Calculated properties

trigonal BaZn2P2 (P-3m1, trigonal)
functional: hybrid DFT (HSE06)
calculated band gap: 1.21 eV

monoclinic ordered Mg0.25Zn0.25Hg0.5S (Cm, monoclinic)
functional: HISS
calculated band gap: 2.04 eV

monoclinic rubidium hydrosulfide (RbHS) (P21/m, monoclinic)
functional: hybrid DFT (HSE06)
calculated band gap: 4.24 eV

monoclinic SnSi6C (Pm, monoclinic), -2.25% (100) biaxial strain, out-of-plane dimension fixed
functional: GFN1-xTB (tight binding)
calculated band gap: 0.00 eV

orthorhombic Ti3In (Fmmm, orthorhombic)
functional: hybrid DFT (HSE06)
calculated band gap: 0.00 eV

Y2Mg3Pd4 (P-3m1)
functional: DFT (r2SCAN)
calculated band gap: 0.00 eV

trigonal Nd4O5Se (P-3m1, trigonal)
functional: r²SCAN+rVV10
remark: 4f levels left out
calculated band gap: 2.59 eV

K3Nb2AsSe11 (Cc)
functional: HSE06+D3
calculated band gap: 1.92 eV

rhombohedral Ni4Pt3 (R3, rhombohedral)
functional: DFT (r2SCAN)
calculated band gap: 0.00 eV

ScAsO3 (R3m)
functional: hybrid DFT (HSE06)
calculated band gap: 5.69 eV

Mn9Te2Cl16 (Pnnm)
functional: hybrid DFT (HSE06)
calculated band gap: 1.81 eV

tetragonal Ir4Cd3Si (I4/mmm, tetragonal)
functional: r²SCAN+SOC
calculated band gap: 0.00 eV

mullite-type Bi2Ga4O9
functional: DD-RSH-CAM with spin-orbit coupling
calculated band gap: 5.01 eV
experimental value: band gap 2.75 eV (powder)

tetragonal BaCdSb2 (P4/nmm, tetragonal), with the lattice vectors of BaZnSb2
functional: TM
calculated band gap: 0.00 eV

HgHfF6 (R-3)
functional: hybrid DFT (HSE06)
calculated band gap: 5.66 eV

WPt (Pmma), on the lattice of TaPt
functional: DFT (LDA)
calculated band gap: 0.00 eV

edenharterite (TlPbAs3S6)
functional: hybrid DFT (HSE06)
calculated band gap: 2.44 eV

FePdTeO6 (P42nm)
functional: hybrid DFT (HSE06)
calculated band gap: 1.32 eV

orthorhombic Ba2BiZnS5 (Cmc21, orthorhombic)
functional: hybrid DFT (HSE06)
calculated band gap: 0.00 eV

orthorhombic La2YZnS5 (Cmc21, orthorhombic)
functional: hybrid DFT (HSE06)
calculated band gap: 0.00 eV

AgBiCo2F8 (Cmmm)
functional: hybrid DFT (HSE06)
calculated band gap: 3.93 eV

cubic TiRh2Al (Fm-3m, cubic)
functional: DFT (r2SCAN)
calculated band gap: 0.00 eV

rock-salt barium sulfide (Fm-3m, cubic)
functional: hybrid DFT (HSE06)
calculated band gap: 3.12 eV
experimental value: band gap 3.81 eV (NaCl structure, 2 K, indirect, X-Gamma)

cubic Pd3Cd (Pm-3m, cubic)
functional: DFT-PBEsol
calculated band gap: 0.00 eV

tetragonal LiAgAl2Te4 (I-4, tetragonal)
functional: hybrid DFT (HSE06)
calculated band gap: 2.79 eV

tetragonal ScMgSn4 (I4/mcm, tetragonal)
functional: DFT (r2SCAN)
calculated band gap: 0.00 eV

cubic diamond (carbon), +1.12% shear deformation between [001] and [110]
functional: evGW0@r²SCAN
calculated band gap: 5.75 eV
experimental value: unstrained C (diamond, Fd-3m): band gap 5.3 eV (0 K)

rhombohedral ordered GeS0.2Se0.4Te0.4 (R-3m, rhombohedral), at a pressure of 1 GPa
functional: r²SCAN+rVV10
remark: doubtful: the gap is so narrow that the bands may be crossed or inverted
calculated band gap: 0.04 eV

trigonal barium disilicide (P-3m1, trigonal), (11-20)-plane biaxial strain: -0.75%
functional: hybrid DFT (HSE06)
calculated band gap: 0.00 eV
experimental value: unstrained BaSi2 (orthorhombic, BaSi2 type, Pnma): band gap 1.3 eV (300 K, indirect; one of two listed values)

Zn8Ga15WO32 (R-3m)
functional: r²SCANh
calculated band gap: 0.95 eV

Sc4Zn2GaAl (R-3m)
functional: DFT (r2SCAN)
calculated band gap: 0.00 eV

monoclinic C10H14Cl3NO5 (P21, monoclinic)
functional: r²SCAN+rVV10
calculated band gap: 3.70 eV